DFT results

B2 YbIr by r2SCAN (remark: the magnetic order is undecided) -> largest atomic moment 0.63 μB, magnetisation 0.20 T, size of the spin polarisation at Fermi level 78 %, lead of parallel spins over the best other order 3 meV per magnetic atom
KMn2F6 (space group Ima2) by r2SCAN+U -> largest atomic moment 4.13 μB, magnetisation 0.71 T, lead of parallel spins over the best other order 3.9 meV per magnetic atom
YbIr3B2 (space group #191) by r2SCAN -> largest atomic moment 0.29 μB, magnetisation 0.00 T, size of the spin polarisation at Fermi level 0.0 %, lead of parallel spins over the best other order -1 meV per magnetic atom
MnPtO3 (space group #161) by r2SCAN+rVV10 -> largest atomic moment 3.88 μB, magnetisation 0.00 T, lead of parallel spins over the best other order -58 meV per magnetic atom
Li12O5N2 (space group Pmmm) by r2SCAN -> largest atomic moment 0.35 μB, magnetisation 0.00 T, lead of parallel spins over the best other order -84.3 meV per magnetic atom
Na4Ni3FeO8 (space group #166) by r2SCAN+U (remark: the magnetic order is undecided) -> largest atomic moment 3.88 μB, magnetisation 0.58 T, size of the spin polarisation at Fermi level 100 %, lead of parallel spins over the best other order 1 meV per magnetic atom
Co2TiTa2Te4 (space group #164) by r2SCAN+rVV10 -> largest atomic moment 1.04 μB, magnetisation 0.00 T, size of the spin polarisation at Fermi level 0.0 %, lead of parallel spins over the best other order -55 meV per magnetic atom
K2ZnCrF6 (space group #123) by r2SCAN+U -> largest atomic moment 3.15 μB, magnetisation 0.00 T, lead of parallel spins over the best other order -5 meV per magnetic atom
NaOsO2Cl2 (space group Amm2) by r2SCAN (remark: the magnetic order is undecided) -> largest atomic moment 0.07 μB, magnetisation 0.02 T, size of the spin polarisation at Fermi level 1 %, lead of parallel spins over the best other order 3 meV per magnetic atom
Ra2FeMoO6 (space group #166) by r2SCAN (remark: the magnetic order is undecided) -> largest atomic moment 3.60 μB, magnetisation 0.33 T, size of the spin polarisation at Fermi level 100 %, lead of parallel spins over the best other order 0.0 meV per magnetic atom
SrMnO3 (space group R-3m) by r2SCAN+U -> largest atomic moment 2.51 μB, magnetisation 0.00 T, lead of parallel spins over the best other order -80 meV per magnetic atom [expt.: SrMnO3 (Pm-3m): ordered moment 2.6 μB (for Mn, 77 K, neutron diffraction)]
Mn5Fe2S8 (space group Pm) by r2SCAN+rVV10 (remark: the magnetic order is undecided) -> largest atomic moment 4.15 μB, magnetisation 0.55 T, lead of parallel spins over the best other order -348 meV per magnetic atom